Simulation summary

| crystal | space group | system | functional | remark | result | experiment |
|---|---|---|---|---|---|---|
| Al2As3Ga | P3m1 | - | r²SCAN | - | theoretical band gap 1.59 eV | - |
| La4N2S3 | C2/m | electrons | HSE06 + spin-orbit coupling | - | highest power factor over relaxation time (300 K) 8.2 ×10¹⁰ W/(m K² s); highest power factor over relaxation time (600 K) 17 ×10¹⁰ W/(m K² s); highest power factor over relaxation time (900 K) 24 ×10¹⁰ W/(m K² s) | - |
| CPdZr2 | Cmcm | - | r²SCAN | - | states at the Fermi level per eV per atom of its element (Zr 4d) 0.75; states at the Fermi level per eV per atom of its element (Pd 4d) 0.23; states at the Fermi level per eV per atom of its element (C 2p) 0.089 | - |
| H6PtPu | R-3m | - | r²SCAN | - | permittivity at 633 nm (ε1) 2.1; permittivity at 633 nm (ε2) 2.7 | - |
| CCdFKO3 | P-6c2 | - | r²SCAN | - | mean Bader charge (K) 0.89 e; mean Bader charge (Cd) 1.41 e; mean Bader charge (C) 2.34 e; mean Bader charge (O) -1.28 e; mean Bader charge (F) -0.80 e | - |
| AsGaGeS | P3m1 | - | r2SCAN+rVV10 | - | elastic constant (C11) 126 GPa; elastic constant (C12) 28.4 GPa; elastic constant (C13) 13.6 GPa; elastic constant (C33) 27.3 GPa; elastic constant (C44) 10.4 GPa; elastic constant (C14) -5.9 GPa | - |
| AlPt2SbZr2 | I-42d | conduction electrons | HSE06 + spin-orbit coupling | - | highest power factor over relaxation time (300 K) 12 ×10¹⁰ W/(m K² s); highest power factor over relaxation time (600 K) 30 ×10¹⁰ W/(m K² s); highest power factor over relaxation time (900 K) 51 ×10¹⁰ W/(m K² s) | - |
| MgLa3Y2 | P4/mmm | +0.75% uniaxial strain along [110] | PBEsol | - | mean transverse strain -0.250 % | - |
| AsPtY | P63/mmc | - | r2SCAN + spin-orbit coupling | The undoped crystal's own electrons and holes change the coefficient by 10 μV/K or more up to 10²¹ per cm³ at 300 K, up to 10²¹ at 600 K and up to 10²¹ at 900 K, and the second set's often at heavier doping and lower temperature too. Those values, of which some even have their sign reversed, hang on the overlap, and on giving electrons and holes the same relaxation time. r2SCAN can close a real gap | undoped Seebeck coefficient (600 K) -13 μV/K; undoped Seebeck coefficient (900 K) -15 μV/K | - |
| non-crystalline (Al2O3)0.546(SiO2)0.319(La2O3)0.134 | - | - | r2SCAN+rVV10 | a learned potential made the glass; this method failed its lab check; its conductivities tend to be low | Allen-Feldman thermal conductivity (600 K) 1.23 W/(m K) | - |
| CaIn2Pd3 | P63/mmc | - | r²SCAN | - | vibrational free energy (50 K) 22 meV/atom; vibrational free energy (100 K) 16 meV/atom; vibrational free energy (200 K) -9 meV/atom; vibrational free energy (298 K) -45 meV/atom; vibrational free energy (600 K) -201 meV/atom; vibrational free energy (1000 K) -468 meV/atom | - |
| DyPt4In4 | P63/mmc | - | r²SCAN | - | plasma energy (a) 5.9 eV; plasma energy (c) 2.9 eV | - |
| AsHgOSe | C2 | - | TM | - | electron effective mass 0.65 m_e | - |
| Pb3S6Tl2U | C2/m | - | r2SCAN+rVV10 shifted to the HSE06 gap | - | refractive index at long wavelengths 2.86; electronic permittivity 8.16; refractive index at 589 nm 3.13; birefringence at long wavelengths 0.033; birefringence at 589 nm 0.040; onset of direct absorption at 1 per μm 2.44 eV | - |
| La2Pt3ZnGe4 | P-4m2 | - | r²SCAN | - | quadrupole coupling size (Zn) 9.65 MHz; highest NQR line (Zn) 2.89 MHz | - |
| MoPd3Cu2 | P4/mmm | - | r²SCAN | - | elastic constant (C11) 315 GPa; elastic constant (C12) 116 GPa; elastic constant (C13) 169 GPa; elastic constant (C33) 229 GPa; elastic constant (C44) 114 GPa; elastic constant (C66) 58.3 GPa | - |
| InSe | C2/m | at 300 K | r2SCAN+rVV10 | - | median free path (heat carriers) 35 nm; median speed (heat carriers) 1.7 km/s; median lifetime (heat carriers) 21 ps | - |
| SrYZn | P4/nmm | - | r²SCAN | - | density of states within about 0.2 eV of the Fermi level 1.057 states/eV per atom; Drude plasma energy (mean over directions) 2.189 eV; Drude plasma energy (in the basal plane) 2.507 eV; Drude plasma energy (along c) 1.344 eV; resistivity times mean free path, ρλ (mean over directions) 27.84 10⁻¹⁶ Ω m²; resistivity times mean free path, ρλ (in the basal plane) 22.28 10⁻¹⁶ Ω m² | - |
| C2HfNb3Sn2 | P3m1 | - | r²SCAN | - | mean Bader charge (Hf) 1.62 e; mean Bader charge (Nb) 1.27 e; mean Bader charge (Sn) -0.74 e; mean Bader charge (C) -1.97 e | - |
| KZnCoH6 | P312 | at 5 GPa | PBEsol | - | electron effective mass 1.25 m_e | - |
| Ga0.125In0.875As/Al0.625Ga0.375As0.5625Sb0.4375 interface, coherently strained to (110)-oriented In0.375Al0.625As | - | - | HSE06 + spin-orbit coupling | - | electron barrier from the first layer into the second 0.956 eV; hole barrier from the first layer into the second 0.0829 eV; theoretical first layer's gap 0.418 eV; theoretical second layer's gap 1.46 eV | - |
| CsCl-type ScZn | - | - | HSE06, intrinsic part, bands filled at 300 K | - | spin Hall conductivity in HSE06 -32 ħ/e S/cm; spin Hall conductivity in HSE06 with the spin along its own flow 0 ħ/e S/cm | - |
| AuYZn4 | P-6m2 | - | r²SCAN | - | magnetic moment 0.00 μB/atom | - |
| Rb3YTh2Te6 | C2/m | - | r2SCAN+rVV10 | - | states at the Fermi level 0.55 per eV per atom | - |
| BiSc6Sn2Te3 | C2/m | - | r2SCAN+rVV10 | - | theoretical band gap 0.00 eV | - |
| Ge2Lu2O7 | P41212 | - | r²SCAN | - | largest longitudinal e 0.00 C/m²; largest longitudinal d 0.0 pC/N; largest shear d 2.1 pC/N; size of hydrostatic d 0.0 pC/N; largest longitudinal g 0.0 mV m/N; largest thickness coupling k2 0.0 % | - |
| Sn3Zr5 | P63/mcm | - | PBEsol | - | formation energy -0.63 eV/atom | formation enthalpy = -569.6 kJ/mol, or -0.7379 eV/atom (direct synthesis calorimetry) |
| CuPd9Ti2 | P4/mmm | - | r²SCAN | - | nearest neighbours (Ti–Pd) 2.67 Å; nearest neighbours (Pd–Pd) 2.73 Å; nearest neighbours (Pd–Cu) 2.75 Å | - |
| Sr2ZrMnO6 | Fm-3m | - | r²SCAN | not the ground state | lowest optical phonon at the zone centre (negative if imaginary) -88.72 cm⁻¹ | - |
| PdPt3Si4Sr2 | P-4m2 | - | r²SCAN | - | resistivity times mean free path along worst axis 45.1 ×10⁻¹⁶ Ω m² | - |
| Hf2IrPt5 | Pbam | - | r²SCAN | - | states at Fermi level with spin-orbit coupling 0.43 per eV per atom; cohesive energy with spin-orbit coupling 6.59 eV/atom | - |
| In3VO6 | R-3 | - | r2SCANh | the magnetic order is undecided | magnetic moment 0.00 μB/atom | - |